Task: estimate the DFT-r2SCAN result for Zr5MnN6 in C2/m, monoclinic.
Answer: elastic constant C11 444 GPa, elastic constant C12 138 GPa, elastic constant C13 153 GPa, elastic constant C22 448 GPa, elastic constant C23 156 GPa and elastic constant C33 424 GPa

Task: estimate the DFT-r2SCAN result for stannite-type HgCu2GeS4.
Answer: mean αL (1000 K) 11.6 ×10⁻⁶ K⁻¹ and mean αL (1300 K) 11.7 ×10⁻⁶ K⁻¹

Q: What does r2SCAN+rVV10 give for the Cu3CsSe3(11-21) surface in P6_3/mcm, hexagonal (remark: perhaps lowered by a distortion)?
A: The surface energy γ is 0.14 J/m^2.

Q: What does DFT-HSE06 give for P on Te's site next to a vacancy of Cd in zinc-blende CdTe in F-43m (remark: the host may rearrange around P_Te–v_Cd(-1); P_Te–v_Cd can rearrange into a lower defect)?
A: The transition level ε(-1/-2) measured from the VBM is 0.93 eV and the transition level ε(-1/-2) measured down from the CBM is 0.58 eV.

Task: estimate the DFT-r2SCAN result for Zn5SeS4 in P3m1, trigonal.
Answer: mass-specific isochoric heat capacity at 298 K 0.426 J g⁻¹ K⁻¹

Task: estimate the vdW-DF-cx result for orthorhombic Sb2Se3 in Pnma (remark: without LO-TO splitting).
Answer: ω_max(Γ) 213 1/cm
When Sb2Se3 (Pnma) is measured, the highest zone-centre phonon is 213 cm⁻¹ (at 300 K, by Raman spectroscopy, on a single crystal).

Task: estimate the DFT-HSE06 result for MoSc2Ba3O9 in P-3m1, trigonal.
Answer: theoretical band-gap energy 3.16 eV

Q: What does DFT-r2SCAN give for MgGa2S4 in C2/c?
A: The shear modulus is 28.7 GPa, the E is 71.4 GPa, the Poisson ratio (ν) is 0.24, the crystallographic density Dx is 3.29 g/cm3, the bulk modulus under hydrostatic loading is 43.5 GPa and the A^U is 0.83.

Q: What does DFT-r2SCAN give for Pt2V4CN in P-3m1, trigonal?
A: The 450 nm reflectance is 58 %, the 550 nm reflectance is 66 %, the 633 nm reflectance is 67 % and the 650 nm reflectance is 65 %.

Task: estimate the DFT-r2SCAN result for AgPdCaSr in Amm2, orthorhombic.
Answer: volume 27.1 Å³/atom

Task: estimate the DFT-HSE06 result for Fe3ZnY2 in R-3m, rhombohedral (remark: doubtful).
Answer: lowest optical phonon frequency at Γ (imaginary shown as negative) 104.7 1/cm

Task: estimate the r2SCAN + spin-orbit coupling result for VTlK2Se4 in I-42m, tetragonal.
Answer: spin-orbit split-off energy 0.17 eV, valence-band spin-splitting energy 0.00 meV, VB spin-splitting coefficient α 0.06 eV Å and CB spin splitting 0.00 meV

Task: estimate the r2SCAN shifted to the HSE06 gap result for Rb2KPdF6 in I4/m.
Answer: threshold energy for direct absorption of 1 per micrometer 3.48 eV, theoretical absorption threshold measured from the band-gap energy 0.43 eV, linear absorption coefficient (direct transitions, 589 nm) 0.00 per μm and photovoltaic efficiency limit of a 0.5 μm film from direct optical transitions 0.8 %

Task: estimate the r2SCAN+D3(BJ) result for C2H7N3O2 in P-1, triclinic (4 GPa) (remark: doubtful).
Answer: reciprocal of the direction-averaged inverse hole effective mass 2.650 mₑ

Q: What does SG4 give for AgCaTe2 in P4/mmm, tetragonal?
A: The heat of formation is -0.67 eV atom⁻¹.

Q: What does DFT-r2SCAN give for CuCo2La2 in Immm, orthorhombic (remark: metallic, and in good metals electrons carry most of the heat)?
A: The Pugh's ratio B/G is 3.52, the speed of sound (longitudinal) is 3.57 km s⁻¹, the transverse elastic wave velocity vt is 1.62 km s⁻¹, the average sound speed v_avg is 1.83 km s⁻¹, the characteristic Debye temperature Θ is 201 K and the lower limit of lattice thermal conductivity is 0.51 W/(m·K).

Q: What does DFT-r2SCAN give for Sc2Mg3 in R-3m?
A: The on-site magnetic moment m_Sc is 0.27 μ_B.

Task: estimate the DFT-r2SCAN result for AlZn2CuTe4 in I-4, tetragonal.
Answer: hydrostatic piezoelectric charge coefficient 0.0 pC/N, maximum shear piezoelectric coefficient 1.99 pC/N and highest piezoelectric coupling k² for thickness-shear vibration 0.1 %

Task: estimate the r2SCAN+SOC result for the neutral Mo vacancy (site 2 of 3) in AgMo5 in C2/m, monoclinic (supercell of 36 atoms).
Answer: DOS within ~0.4 eV of EF 0.677 states/eV per atom

Task: estimate the DFT-r2SCAN result for Zn4Si2O9H2 in Cm, monoclinic.
Answer: hole eff. mass (b direction) 3.1 mₑ, m* of holes at 15° from the a-axis 5.8 mₑ and m* of holes at 15° from the normal to (001) 12 mₑ

Q: What does DFT-r2SCAN give for SnAgYS4 in Imma, orthorhombic?
A: The electron density-of-states effective mass is 0.20 mₑ, the Nc at room temperature is 2.2e+18 cm⁻³, the spacing of the two lowest CBs is 0.23 eV, the valence-band hole effective mass is 0.75 mₑ, the density of states effective mass of holes is 1.5 mₑ and the effective DOS Nv (T = 300 K) is 4.6e+19 cm⁻³.

Task: estimate the r2SCAN+rVV10 shifted to the HSE06 gap result for Sr8BaAs6 in R-3, rhombohedral.
Answer: theoretical absorption threshold measured from the band-gap energy 0.41 eV, threshold energy for direct absorption of 10 per micrometer 2.13 eV, linear absorption coefficient (direct transitions, 589 nm) 8.2 per μm and photovoltaic efficiency limit of a 0.5 μm film from direct optical transitions 21.3 %

Q: What does DFT-r2SCAN give for CdRa3Ge2O8 in P-3m1, trigonal?
A: The electron occupation of the 4d subshell per cadmium atom is 10, the VBM-referenced center of mass of the occupied Cd 4d partial DOS is -6.29 eV, the electron occupation of the 4s subshell per germanium atom is 0.5, the VBM-referenced center of mass of the occupied Ge 4s partial DOS is -6.13 eV, the electron occupation of the 4p subshell per germanium atom is 1.0 and the VBM-referenced center of mass of the occupied Ge 4p partial DOS is -3.09 eV.

Q: What does DFT-r2SCAN give for Au4AgMg2Ca in R-3m, rhombohedral?
A: The optical absorption per unit volume of a small spherical particle in water between 400 and 700 nm is 23 μm²/μm³ and the optical absorption per unit volume of a small spherical particle in water between 700 and 1350 nm is 3.4 μm²/μm³.

Task: estimate the DFT-r2SCAN result for Sn4CuCo in C2/c, monoclinic.
Answer: DOS at EF with SOC 0.37 per eV per atom

Q: What does r2SCAN with HSE06's shift give for GeTeSe glass (atomic ratio Ge:Te:Se = 23:9:68) (remark: a learned potential made the glass)?
A: The RI at 1550 nm is 2.557.

Task: estimate the r2SCAN+rVV10 result for C4H7CdIN2OS2 in P21/c.
Answer: compression modulus 14 GPa

Q: What does r2SCAN+U+rVV10 give for CoTl2Br4 in P2_1/m, monoclinic?
A: The VBM-referenced center of mass of the occupied Br 4p partial DOS is -1.70 eV.

Q: What does DFT-r2SCAN give for AgCrGe2 in Cmmm, orthorhombic?
A: The heat of formation is 0.04 eV atom⁻¹.

Q: What does PBEsol+DMFT at 600 K with a fixed double counting, paramagnetic give for Mg3Co3In4 in Im-3m (double counting: fixed, bands: pbesol, kelvin: 600)?
A: The DMFT bandgap Eg in the PM phase is 0.0 eV, the m*/m_band (DMFT) is 1.73, the DMFT Sommerfeld coefficient Cel/T per formula unit is 48.9 mJ/(mol K²), the largest long-lived local moment along one axis in paramagnetic DMFT is 0.55 μ_B and the largest DMFT instantaneous local moment m_inst along the spin quantisation axis is 1.42 μ_B.

Q: What does r2SCAN+rVV10 give for tetragonal barium titanate?
A: The heat of formation is -3.49 eV atom⁻¹.
Experiment gives it a formation enthalpy of -1659.8 kJ/mol, or -3.4405 eV/atom (298 K).

Q: What does DFT-r2SCAN give for Pd4Y2P3 in I-4m2, tetragonal?
A: The optical absorption per unit volume of a small spherical particle in water between 400 and 700 nm is 17 μm²/μm³ and the optical absorption per unit volume of a small spherical particle in water between 700 and 1350 nm is 5.3 μm²/μm³.